Simulation summary

Formula; Space group; Case; Functional; Result; measured
ordered Cd0.2Hg0.6Zn0.2Te; R3m, no. 160; -; r2SCAN; "unit cell dimension a 4.581 angstrom; c lattice constant 56.20 angstrom"; -
ordered Sn0.5Ge0.5O; Pc, no. 7; -; r2SCAN+rVV10; "unit cell dimension a 4.892 angstrom; unit cell dimension b 5.460 angstrom; c lattice constant 5.158 angstrom; D_calc 5.385 g cm⁻³; nearest-neighbor distance averaged over all atoms 1.961 angstrom; β (conventional cell) 91.49 degrees"; -
copper germanium sulfide (Cu2GeS3); Imm2, no. 44; Si_S (next to 2 Cu and 2 Ge), 1 out of 15; r2SCAN; "unit cell dimension a 3.736 angstrom; unit cell dimension b 11.03 angstrom; c lattice constant 5.353 angstrom; average nearest-neighbor distance at the 4-coordinate dopant site 2.347 angstrom; per-atom volume change ΔV/V_0 0.444 %"; -
CaFe2O4-type strontium indate; -; -; r2SCAN+D4; "unit cell dimension a 9.823 angstrom; unit cell dimension b 3.269 angstrom; c lattice constant 11.506 angstrom"; a = 9.809, b = 3.265, c = 11.449 Å (diffraction, on the paper's own axes)